Calculated properties

[DFT-r2SCAN] AgPuS2 in P21/m: E_hull = 34 meV per atom, energy of cohesion = 4.37 eV/atom, theoretical density = 6.97 g/cm^3, formation energy with SOC = -1.343 eV/atom
[DFT-r2SCAN] AgNbO3 in Pm-3m, (210) surface, ending in half a plane of AgO over NbO2: outward relaxation of surface O atoms relative to the slab center = -0.26 Å, outward relaxation of surface Ag atoms relative to the slab center = -0.15 Å
[DFT-r2SCAN] ordered Hf0.5Ti0.5Al in P4/mmm: E_f = -0.40 eV/atom
[r²SCAN+rVV10] PdTeIBr in P-1: principal EFG component V_zz at the Te site = 51.9 ×10²¹ V/m², η of the EFG at Te = 0.35, principal EFG component V_zz at the I site = -24.7 ×10²¹ V/m², η of the EFG at I = 0.48, magnitude of the I quadrupole coupling constant = 411 MHz, highest nuclear quadrupole resonance frequency of iodine = 118 MHz
[DFT-r2SCAN] BaIn2Sn2 in I4/mmm: colour parameter L* = 81, CIELAB a* = 1, b* = -2, C* value in CIELAB color space = 3
[SevenNet-0 (machine-learned potential)] Ni2CuIn2 in P-3m1: E_f = -0.07 eV/atom
[DFT-r2SCAN] Na6CuIn7Se14 in R3: theoretical density = 5.24 g/cm^3, formation energy ΔE_cp relative to the most competing phases = 36 meV per atom, energy of cohesion = 3.14 eV/atom
[DFT-PBEsol] Pb2Ag2SeTeF2 in P4mm (remark: without LO-TO splitting): highest Γ-point phonon frequency = 236 cm-1
[PET-OMAD-S (machine-learned potential)] SrZn5 in F-43m: lowest zone-center optical phonon frequency (negative if imaginary) = 68.27 cm-1
[r²SCAN+rVV10] V2AlC (0001)/LaTaO4 (100) interface, coincidence cell 2: minimum interfacial distance = 1.88 Å, interface dipole Δ = 2.66 eV
[DFT-r2SCAN] Cr3Si4 in I4/mmm, (001) surface, ending in Si over Cr: work function = 4.49 eV
[r²SCAN with HSE06 band edges] HfO2/largely disordered Au3Ir interface, with 4.5 O/nm² at the interface (remark: a learned potential made the glass; doubtful): Schottky barrier to the valence band = 1.605 eV
[r²SCAN+rVV10] amorphous Hf52La40Al8 oxide (remark: a learned potential made the glass): density (d) = 7.506 g/cm^3, E = 112.181 GPa, mean coordination of the cations = 6.314, average bond distance = 2.249 Å, energy of formation = -3.725 eV/atom
[DFT-r2SCAN] Ra3Am2MoO9 in P-3m1: magnetization M = 0.80 μB per atom
[r²SCAN+rVV10] BaAcAgS3 in Cmcm: b-axis hole mass m_h,b = 1.2 mₑ, effective mass of holes in the a direction = 1.2 mₑ, m_h* (∥ c) = 2.6 mₑ
[r²SCAN+rVV10] PbLu2Te4 in P2/m: largest principal value of the r2SCAN BTE lattice thermal conductivity tensor at room temperature = 1.90 W m-1 K-1
[DFT-r2SCAN] Y3Au4Si4 in Immm: density of states at the Fermi level with spin-orbit coupling = 0.19 per eV per atom
[DFT-r2SCAN] Sc2Fe5SnB2 in P4/mbm: shortest Fe–B distance = 2.14 Å, shortest Sc–B distance = 2.60 Å, shortest Fe–Sn distance = 2.73 Å
[DFT-r2SCAN] YSb/SiGe (100) interface: areal energy density of the interface = 0.92 J/m^2
[r²SCANh] Li2TiMoO6 in R3: volume = 9.9 A^3/atom
[DFT-r2SCAN] KMg2AlF8 in C2/m: E_hull = 100 meV per atom, energy of cohesion = 4.89 eV/atom, theoretical density = 2.79 g/cm^3
[DFT-r2SCAN] YTi2O5(010) surface in Pmmn, terminated by O over Ti: outward relaxation of surface O atoms relative to the slab center = 0.11 Å
[r²SCAN+rVV10] Ni5GaTe2 in I4/mmm: ε_2^inter(3 eV) = 6.2, ε_2^inter(5 eV) = 5.8
[DFT-r2SCAN] Ba2Pd4Sb3P in P-4m2: n(Sb 5p) per atom summed over filled states = 3.7, Sb 5p-band center vs. E_F (occupied states) = -3.00 eV, n(P 3p) per atom summed over filled states = 3.8, P 3p-band center vs. E_F (occupied states) = -3.10 eV
[DFT-r2SCAN] Ca2Ni3IrP4 in P-4m2: log-log slope of magnetic moment versus volume = 1.61
[HSE06 + spin-orbit coupling] BeCdGe2As4 in I-4: intrinsic σ/τ at 600 K = 0.00050 ×10¹⁸ per Ω m s, intrinsic σ/τ at 900 K = 0.020 ×10¹⁸ per Ω m s
[DFT-r2SCAN] La2MgSnO6 in R-3 (remark: has imaginary modes; without LO-TO splitting): highest Γ-point phonon frequency = 683 cm-1; vs measured: La2MgSnO6 (P21/c): highest zone-centre phonon = 668.6 cm⁻¹ (powder, Raman)
[r²SCAN+rVV10] rock-salt barium selenide(210) surface in Fm-3m, terminated by BaSe over BaSe, from the bulk band edges: surface IP = 4.63 eV; vs measured: BaSe (cubic, Fm-3m): surface ionisation energy = 4.7 eV (298 K, photoelectric threshold)
[r²SCAN + spin-orbit coupling] SrCa3N2Br2 in Pm: energy separation of the spin-split valence bands = 0.00 meV, conduction-electron spin splitting = 0.00 meV
[DFT-r2SCAN] Hf4NbAl3 in P4/mmm: plasma frequency = 2.24 eV, rms electron group velocity at E_F = 3.68 ×10⁵ m/s, interconnect figure of merit ρλ = 38.6 ×10⁻¹⁶ Ω m², minimum plasma energy ħω_p = 2.02 eV, maximum plasma frequency = 2.62 eV, resistivity–mean free path product along the best axis = 29.2 ×10⁻¹⁶ Ω m²
[DFT-r2SCAN] marcasite iron disulfide in Pnnm: square root of the a-axis mean-square displacement of Fe at 298 K = 0.050 Å, root-mean-square displacement of iron atoms along b at 298 K = 0.049 Å, root-mean-square displacement of iron along the c axis at 298 K = 0.052 Å, square root of the a-axis mean-square displacement of S at 298 K = 0.056 Å, root-mean-square displacement of sulfur atoms along b at 298 K = 0.054 Å, root-mean-square displacement of sulfur along the c axis at 298 K = 0.057 Å
[DFT-PBEsol] Ta2NbMoC3 in R3m, Mn on the Ta site (MnTa) (3-fold site), 1/8 substitution: mean density of states in a window of roughly ±0.4 eV centred on E_F = 0.378 states/eV per atom, spin polarisation in the vicinity of the Fermi level = -7.59 %, cell spin magnetic moment = 2.904 Bohr magnetons, maximum spin magnetic moment on a single atom = 2.501 Bohr magnetons